Computed values

We ran r²SCAN + SOC on NbMnIr6 in No. 187 and found that its Mn orbital magnetic moment (spin quantization axis along [120]) is 0.074 Bohr magnetons and its orbital moment per Mn atom (M ∥ a) is 0.071 Bohr magnetons.
When BaRhAl4 in No. 51 is calculated with r²SCAN, the shear modulus is 39.6 GPa, the E-modulus is 96.8 GPa, the lateral contraction ratio ν is 0.22, the ρ is 4.46 g/cm3, the B is 55.7 GPa and the universal elastic anisotropy (AU) is 0.61.
When SrCu3 in No. 59 is calculated with r²SCAN, the plasma frequency ωp is 5.08 eV, the RMS Fermi velocity is 7.35 ×10⁵ m/s, the resistivity–mean free path product (ρλ) is 15.1 ×10⁻¹⁶ Ω m², the lowest Drude plasma frequency is 2.92 eV, the highest plasma frequency ωp in any direction is 6.26 eV and the product of resistivity and electron mean free path along the most favourable axis is 11.0 ×10⁻¹⁶ Ω m².
We ran MS1 on Y2InSn in Amm2 and found that its average DOS within approximately ±0.2 eV of the Fermi level is 0.680 states/eV per atom and its average vF is 3.879 10⁵ m/s.
When Fe4Zn5 in I4/mmm is calculated with r²SCAN + SOC, the μ₀M_spin is 1.07 T.
When HfAuAl in F-43m is calculated with r²SCAN, the average volume per atom is 20.3 Å^3/atom.
We ran r²SCAN on ScHfNiPt in F-43m and found that its free-carrier plasma energy without interband screening is 5.51 eV, its lowest plasmon frequency is 12.79 eV, its plasmonic quality factor −ε1/ε2 at 633 nm is 0.03, its total solar absorptance of an opaque surface is 41 %, its daylight transmission at 10 nm thickness is 44 % and its mean ε2 over 800–2500 nm (interband only, no Drude term) is 19.
When I-42d CuAlTe2(001) on F-43m CdS(100), fit 2 is calculated with r²SCAN+rVV10 with HSE06 band edges (remark: not checked against measurements), the valence-band edge of CuAlTe2 above that of CdS is 1.58 eV and the conduction-band edge of CuAlTe2 above that of CdS is 1.58 eV.
We ran r²SCAN+U on Sr3Mn2O6 in I4/mmm (at 600 K) and found that its lattice thermal conductivity κL of an individual 100 nm crystallite along the a axis is 3.0 W/m·K, its κL along b in a single 100 nm grain is 3.0 W/m·K and its intragrain lattice thermal conductivity along c for a grain size of 100 nm is 1.7 W/m·K.
We ran r²SCAN shifted to the HSE06 gap on perovskite YRuO3 and found that its a-axis refractive index at 589 nm is 4.51, its refractive index along the b axis at 589 nm is 4.13 and its refractive index n in the crystallographic c direction at λ = 589 nm is 4.46.
We ran r²SCAN + SOC on Li(H2S)(SH) in No. 12 and found that its r2SCAN band gap with spin-orbit coupling is 4.45 eV.
When Sr3YSe4 in No. 65 is calculated with r²SCAN+rVV10, the heat of formation is -2.27 eV/atom.
We ran r²SCAN with HSE06 band edges on the point defect Ti_Ta in Sr2ScTaO6 in No. 14 (remark: further charges may be stable) and found that its ZPL position for electron capture by a center of charge 0 is 4.12 eV, its Franck–Condon relaxation energy on electron trapping by the 0 charge state is 1.04 eV, its average vibrational quantum for electron capture by a centre of charge 0 is 59 meV, its lower-bound Huang-Rhys factor for capture of an electron by the defect with charge 0 is 17.5, its classical nonradiative multiphonon (NMP) barrier for electron capture in charge state 0 is 2.29 eV and its vertical emission energy for radiative electron capture by the 0 state is 3.08 eV.
When CsReO4 in P21/c is calculated with PBE0, the electronic dielectric constant is 2.29, the lowest Γ-point optical vibrational wavenumber is 21 1/cm and the highest zone-centre vibrational frequency including the LO shift is 1031 1/cm.
We ran r²SCAN on MgSb2O6 in No. 113 and found that its average volume per atom is 11.5 Å^3/atom. In experiments on MgSb2O6 (P42/mnm), the volume is 10.97 Å³/atom (diffraction).
We ran r²SCAN+rVV10 on KCdAs in P4/nmm (at 300 K) and found that its wavenumber below which modes carry 50% of the heat in a polycrystal with 100 nm grains is 47 1/cm and its wavenumber below which modes carry 90% of the heat in a polycrystal with 100 nm grains is 128 1/cm.
When ZnInGeAs3 in No. 8 is calculated with r²SCAN, the shear modulus is 36 GPa and the E-modulus is 92 GPa.
We ran r²SCAN on La3YAu2 in No. 26 and found that its N(EF) is 0.84 per eV per atom.
When V3MoO6 in No. 146 is calculated with PBEsol+U (remark: signs depend on the cell's orientation), the piezo coefficient d11 is 0.3 pC/N, the piezo coefficient d14 is -19.4 pC/N, the piezo coefficient d15 is -2.1 pC/N, the piezo coefficient d22 is 0.0 pC/N, the piezo coefficient d31 is -0.5 pC/N and the piezo coefficient d33 is -1.0 pC/N.
When CaIrB in No. 187 is calculated with r²SCAN, the ρ × λ (worst axis) is 32.5 ×10⁻¹⁶ Ω m².
When NbO2I in Pnma is calculated with r²SCAN + SOC (remark: The undoped crystal's own electrons and holes change the coefficient by 10 μV/K or more up to 10¹⁸ per cm³ at 900 K, and the second set's often at heavier doping and lower temperature too. Those values hang on the gap, and on giving electrons and holes the same relaxation time. r2SCAN usually makes a gap too narrow. HSE06 gives these bands a gap of 1.67 eV), the σb/τ (undoped, 600 K) is 0.00010 ×10¹⁸ per Ω m s and the σb/τ (undoped, 900 K) is 0.0062 ×10¹⁸ per Ω m s.
When MnFe2Co3Si6 in No. 12 is calculated with GGA-PBEsol, the average distance d_avg from Mn to the 8 nearest atoms is 2.377 Å and the average distance d_avg from Fe to the 8 nearest atoms is 2.378 Å.
When Bi3Te2Se2 in No. 12 is calculated with r²SCAN+rVV10, the L* value is 79, the a* is -1, the b* is -1 and the C*ab is 1.
When tetragonal CoGa3(100)/cubic CdTe(110) is calculated with r²SCAN+rVV10, the closest atomic contact across the interface is 2.58 Å.
When MnCu2Au2 in No. 12 is calculated with r²SCAN + SOC, the magnetic hardness parameter √(K/(μ₀M_s²)) is 1.33, the BH_max limit is 90 kJ/m³ and the μ₀M_spin is 0.67 T.
When BaAl2Si2O8 in No. 15 is calculated with r²SCAN, the energy spacing of the two uppermost valence bands is 0.00 eV.
We ran HSE on Y2SnN in No. 194 and found that its average DOS within approximately ±0.2 eV of the Fermi level is 0.262 states/eV per atom.
When In2GeSe in I-42d is calculated with r²SCAN+rVV10 (remark: no self-trapped carrier was found), the self-trapping energy EST of a hole is 0.00 eV.
We ran MS0 on MoWSe6 in P4/n and found that its conduction-band effective mass is 0.95 m₀.
We ran r²SCAN on ScWN3 in P21/m and found that its elastic constant C46 is 27.5 GPa.
When Li3CrH6 in No. 167 is calculated with r²SCAN, the heat of formation is -0.31 eV/atom.
We ran r²SCAN+rVV10 on P2/c InNbO4(110) on F-43m ZnTe(110) and found that its ideal work of separation is 0.48 J/m^2, its closest atomic contact across the interface is 1.94 Å and its interface dipole potential is -0.01 eV.